Calculated properties

r2SCAN+rVV10 run on LiBaCuGeSe₄(100) in #82 finished: surface ionization potential (IP) = 4.82 eV
DFT-HSE06 run on Ga₂TeSe₂(101) in #109, top layer a half-occupied layer of Ga, then Te, from the bulk band edges finished: surface ionization potential (IP) = 6.09 eV
DFT-r2SCAN run on GaRuF6 in R-3, (10-14) surface, ending in F over F and GaRuF2, from the bulk band edges finished: surface ionization potential (IP) = 7.10 eV
DFT-r2SCAN run on Pb₃GeO₈(121) in #71 finished: surface ionization potential (IP) = 6.73 eV
DFT-r2SCAN run on orthorhombic magnesium germanium nitride(100) finished: surface ionization potential (IP) = 4.97 eV
DFT-r2SCAN run on BaSc₂Si₃O₁₀(001) in #11, top layer 2 O (out of BaO₂), then Ba (out of BaO₂) and Si₂O₂, from the bulk band edges finished: surface ionization potential (IP) = 6.85 eV
DFT-HSE06 run on catamarcaite Cu₆GeWS₈(101̄1), top layer 4 S, then Cu₂S₂, from the bulk band edges finished: surface ionization potential (IP) = 6.04 eV
DFT-r2SCAN run on Ba3ZnNb2O9 in P-3m1, (01-12) surface, ending in half a plane of O over BaNbO, from the bulk band edges finished: surface ionization potential (IP) = 5.78 eV
MVS run on germanium(II) selenide (GeSe) in #166, 2D form, thickness of 3 layers (remark: doubtful) finished: surface ionization potential (IP) = 3.91 eV; vs experiment: GeSe (orthorhombic (GeS-type, Pnma)): surface ionisation energy 5.47 eV (photoemission)
DFT-HSE06 run on ordered In₀.₅Al₀.₅P(001) in #122, top layer a half-occupied layer of InAl, then 2 P, from the bulk band edges finished: surface ionization potential (IP) = 5.37 eV
r2SCAN+D3(BJ)+SOC run on YScAu2Ge2 in P3m1, (11-20) surface, 8.7 Å film finished: surface ionization potential (IP) = 4.01 eV
r2SCAN+rVV10 run on corundum-type diindium trioxide(011̄2) finished: surface ionization potential (IP) = 6.19 eV; vs experiment: In2O3 (Ia-3): surface ionisation energy 8.15 eV
DFT-r2SCAN run on LaF3 in P-3c1, (0001) surface, ending in 3 F over F, from the bulk band edges finished: surface ionization potential (IP) = 9.20 eV; vs experiment: LaF3 (P-3c1): surface ionisation energy 11.7 eV (film, ultraviolet photoemission threshold)
r2SCAN+rVV10 run on LiBiSnS₄(110) in #126 finished: surface ionization potential (IP) = 5.91 eV
r2SCAN+rVV10 run on AgCuIn₂Se₄(001) in #82, top layer a half-occupied layer of Se, then AgIn, from the bulk band edges finished: surface ionization potential (IP) = 4.76 eV
DFT-r2SCAN run on Cu₉O₂(PO₄)₄(OH)₂(011̄) in #2, top layer O, then Cu, from the bulk band edges finished: surface ionization potential (IP) = 6.44 eV
DFT-r2SCAN run on Bi₂NiGaO₆(0001) in #146, top layer Bi, then 3 O, from the bulk band edges finished: surface ionization potential (IP) = 3.96 eV
DFT-r2SCAN run on Sr4RhO6 in R-3c, (02-21) surface, ending in O (out of Sr2O2) over Sr2Rh, from the bulk band edges finished: surface ionization potential (IP) = 3.10 eV
DFT-r2SCAN run on cadmium(II) chromate (CdCrO₄) in #88, (001) surface plane, spin-unpolarized finished: surface ionization potential (IP) = 8.00 eV
DFT-HSE06 run on KTlO2 in R-3m, (10-11) surface, ending in half a plane of K over O, from the bulk band edges finished: surface ionization potential (IP) = 4.70 eV
DFT-r2SCAN run on half-Heusler HfPdSn in F-43m, (100) surface, ending in half a plane of Pd over HfSn, from the bulk band edges finished: surface ionization potential (IP) = 4.29 eV
DFT-r2SCAN run on Ba₆SnNb₄O₁₈(101̄7) in #166, top layer a half-occupied layer of O, then NbO₂, 2 O and Nb, from the bulk band edges finished: surface ionization potential (IP) = 5.67 eV
DFT-HSE06 run on Cs₂PdTeO₆(112̄0) in #164, 9.6-Å-thick slab finished: surface ionization potential (IP) = 7.11 eV
r2SCAN+U run on Ca₂CoSbO₆(001) in #14, top layer Ca₂O₂, then 2 O, from the bulk band edges finished: surface ionization potential (IP) = 4.35 eV